crystal, space group, case, functional, remark, result, observed
orthorhombic CoPdB2, #38, -, PBEsol, -, frequency of the lowest Γ-point optical mode (negative values denote imaginary frequencies) 195.8 cm^-1, -
trigonal ordered ZrAs0.75P0.25, #164, -, r²SCAN, -, wavelength of the reflectance dip 440 nm; reflectance at the dip minimum 39 %, -
monoclinic AgMnO4, #14, "N_O center, crystallographic site 4e, x/a = 0.42, y/b = 0.62, z/c = 0.84", r2SCAN with HSE06 band edges, further charges may be stable, ZPL position for hole capture by a center of charge -1 0.93 eV; Franck–Condon relaxation energy on hole trapping by the -1 charge state 0.08 eV; photoluminescence peak energy for radiative recombination of a valence-band hole with the defect in charge state -1 0.85 eV; emission bandwidth at 300 K for hole capture by a center of charge -1 0.15 eV, -
triclinic Mg2MnTaO6, #1, -, r2SCAN+U, -, avg. spin mag. moment per Mn (own + induced) 4 Bohr magnetons, -
monoclinic C11H17N5O5, #5, -, HSE06, -, theoretical bandgap 4.04 eV, -
tetragonal HfRhNiZn, #119, "Zr_Hf center, 1 of 8 replaced", r2SCAN+SOC, -, substitutional energy 0.14 eV, -
monoclinic Ca5MnS6, #12, -, r²SCAN, without LO-TO splitting, highest phonon wavenumber at q = 0 (without LO–TO splitting) 283 cm^-1, -
Ca3GeO, Pnma, at 600 K, r²SCAN, -, 50% thermal conductivity accumulation frequency at 100 nm grain size 107 cm^-1; 90% thermal conductivity accumulation frequency at 100 nm grain size 305 cm^-1, -
trigonal BiGaTeO6, #149, "Bi_Ga center, in the growth regime where the defect forms most readily", r2SCAN with HSE06 band edges, further charges may be stable, defect formation energy E^f for a mid-gap Fermi level 1.97 eV, -
tetragonal SrTiNb2N5, #125, -, r²SCAN, -, mass density 5.68 g cm⁻³; energy relative to competing phases 105 meV/atom; cohesive energy (E_coh) 6.06 eV per atom; DOS at E_F 0.38 per eV per atom, -
Ba3Au2In, P4/mmm, -, r²SCAN, -, shear modulus G 14.9 GPa; modulus of elasticity in tension 38.6 GPa; Poisson's ratio (μ) 0.30; mass density 7.51 g cm⁻³; bulk modulus −V(∂P/∂V) 31.4 GPa; universal anisotropy index A^U 0.08, -
tetragonal RbMoO(PO4)Cl, #129, -, r2SCAN+U, -, formation energy from the elements -2.26 eV per atom, -
Ca3TeO6, P21/c, interstitial Ca, DD-RSH-CAM, further charges may be stable, (2+/0) defect level above the top of the valence band 5.16 eV; (2+/0) defect level below the bottom of the conduction band 2.12 eV, -
orthorhombic Hf2ZrCo4Si4, #71, -, r²SCAN, "metallic, and in good metals electrons carry most of the heat", K/μ 1.50; speed of sound (longitudinal) 6.37 km/s; shear wave velocity 3.78 km/s; Debye velocity 4.18 km/s; Debye temp. 519 K; κ_min 1.3 W m⁻¹ K⁻¹, -
rhombohedral Sr6CdHf(BO3)6, #148, at T = 300 K, r²SCAN, -, 50% thermal conductivity accumulation frequency at 100 nm grain size 50 cm^-1; 90% thermal conductivity accumulation frequency at 100 nm grain size 159 cm^-1, -
orthorhombic Tl2SeO4, #19, -, r²SCAN, -, E above hull 0.0 meV/atom; cohesive energy (E_coh) 3.49 eV per atom; mass density 6.90 g cm⁻³; formation energy per atom including spin-orbit coupling -0.855 eV per atom, "Tl2SeO4 (Pnma): density 6.875 g/cm³, formation enthalpy -635.8 kJ/mol (298.15 K, solubility measurements)"
amorphous Ge47S36Te17, -, -, r2SCAN with HSE06's shift, a learned potential made the glass, optical constant n at 1550 nm 3.479, -
YB2 on H-terminated diamond(001), -, -, r²SCAN, -, interface energy 1.94 J/m², -
rhombohedral K4CdP2, #166, -, r2SCAN+rVV10 and r2SCAN, -, electron–LO-phonon coupling constant α_e 1.26; conduction-band polaron binding energy 29 meV; electron polaron effective mass 0.36 m₀; α_h 4.07; hole polaron binding energy 96 meV; average ħω_LO 22 meV, -
orthorhombic ordered Cs0.75Na0.25Pb, #63, "(110)-oriented surface, terminated by 2 Cs, with Pb beneath", r²SCAN, -, surface formation energy 0.18 J/m², -
Hg0.4375Zn0.5625S/Ge heterostructure on Ge(110), -, -, HSE06 with spin–orbit coupling, -, hole barrier from Hg0.4375Zn0.5625S into Ge -1.521 eV; theoretical bandgap of Hg0.4375Zn0.5625S 1.695 eV; theoretical bandgap of Ge 0.716 eV, -
rhombohedral Cr2Rh4Ga7, #166, -, r²SCAN, -, volume 14.5 Å^3/atom, -
B27 FeB, -, -, r2SCAN+rVV10, -, spin magnetic moment of Fe 2.17 Bohr magnetons, "ordered moment 1.1 μB (for Fe, 4 K, magnetisation)"
Ra3CeInS6, R-3c, -, r2SCAN+rVV10, -, theoretical smallest valence-to-conduction band separation at the same k-point 0.86 eV; theoretical electronic band gap E_g with SOC included 0.83 eV, -